Simulation summary

compound, space group, case, theory, remark, average volume per atom [Å3/atom], lab value
Ba₃IrO₆, P6₃/mmc, -, r²SCAN, -, 18.0, -
NaBaTaReO₆, P6₃mc, -, HSE06, -, 13.0, -
magnesium monosulfide, P4₂/mnm, -, r²SCAN, -, 23.5, MgS (Fm-3m): volume = 17.61 Å³/atom (diffraction)
TiNbAl2, Pmn21, -, PBEsol, -, 16.1, -
(NH₄)₂Cd₃(SO₄)₃(OH)₂·2H₂O, Cmc2₁, -, r²SCAN+rVV10, -, 9.6, "volume = 9.87 Å³/atom (296 K, diffraction)"
RbErS₂, R3̄m, -, r²SCAN, -, 26.7, "volume = 26.67 Å³/atom (293 K, diffraction)"
FeCoNi2, I4/mmm, -, r²SCAN, -, 10.9, -
ZrNbGa, P4/nmm, -, r²SCAN, -, 18.9, -
Ca₂GaMoO₆, P2₁/c, -, r²SCAN+U, -, 11.3, -
LaIn5, Immm, -, r²SCAN+rVV10, -, 26.2, -
pyrite-type silicon diphosphide, -, -, B3LYP, -, 16.1, volume = 15.28 Å³/atom (diffraction)
C₁₁H₈ClN₃O, P1̄, -, r²SCAN+rVV10, -, 10.1, "volume = 10.42 Å³/atom (120 K, diffraction)"
La₂Pd₅Ge, I4mm, -, r²SCAN, -, 20.3, -
Mn₂NiPd, P4/nmm, -, PBEsol, not the ground state, 12.5, -
CuBO₃, R3̄c, -, r²SCAN, -, 8.5, -
AuAlSiSe4, I-4, -, AM05, -, 23.8, -
anatase titanium(IV) oxide, I4₁/amd, -, PET-OMat-S+D3(BJ) (machine-learned potential), -, 11.5, "volume = 11.37 Å³/atom (298 K, diffraction)"
BaLaHf₂O₅, P4/mmm, -, r²SCAN, -, 15.1, -
Ca₂Au₃In₅, Cmc2₁, -, r²SCAN, -, 23.2, -
CuAgB₂Se₄, I4̄, "(001) biaxial strain, ε = +1%", PBEsol, -, 17.7, -
BaSrPd2Ga2, P-3m1, -, r²SCAN+SOC, -, 25.9, -
YHfNO2, I212121, at 10 GPa, HSE06, -, 12.3, -
NbCo₃, P6₃mc, -, r²SCAN+D3, -, 12.3, -
In2GaAlP4, R3m, -, vdW-DF3-opt2, -, 23.2, -
CoNi₃SiGe, P3m1, under 3 GPa pressure, PBEsol, -, 10.8, -
Sc₅Ag₄Cd, P4/mmm, -, r²SCAN-L, -, 20.5, -
Cs₄Pa₃UO₁₂, Im3̄m, -, r²SCAN, -, 17.3, -
Co3PdMn2, Amm2, -, PBEsol, doubtful, 11.0, -
Ir₂AgB₂, I4/mmm, -, r²SCAN, -, 12.1, -
Y3CuO6, P-1, -, MACE-MPA-0 (machine-learned potential), -, 13.4, -
rutile-type cobaltous fluoride, -, -, r²SCAN+U, -, 11.7, volume = 11.68 Å³/atom (diffraction)
In4NPAs2, P-42m, -, PBEsol, -, 23.8, -